{"formula": "YNi4B", "sg": "P6/mmm", "xc": "SevenNet-0 (machine-learned potential)", "atomic volume [Å^3/atom]": 12.4}
{"formula": "Au3Ni", "sg": "P6_3/mmc", "xc": "HSE06", "atomic volume [Å^3/atom]": 15.8}
{"formula": "La8SbAs4S3", "sg": "R-3m", "xc": "MACE-MPA-0 (machine-learned potential)", "atomic volume [Å^3/atom]": 28.7}
{"formula": "CoNi3Pd2", "sg": "P3m1", "xc": "HSEsol", "atomic volume [Å^3/atom]": 12.3}
{"formula": "ordered HgSn0.5Si0.5P2", "sg": "I-4", "xc": "HSE06", "atomic volume [Å^3/atom]": 23.1}
{"formula": "Ba2CdBi2", "sg": "Cmc21", "xc": "r2SCAN+rVV10", "atomic volume [Å^3/atom]": 39.3}
{"formula": "Pr2Cd3Sb4", "sg": "Cmc2_1", "xc": "r2SCAN+rVV10", "atomic volume [Å^3/atom]": 27.4}
{"formula": "BaB6", "sg": "Pm-3m", "xc": "PBE0", "atomic volume [Å^3/atom]": 11.0, "experiment": "volume 11.11 Å³/atom (diffraction)"}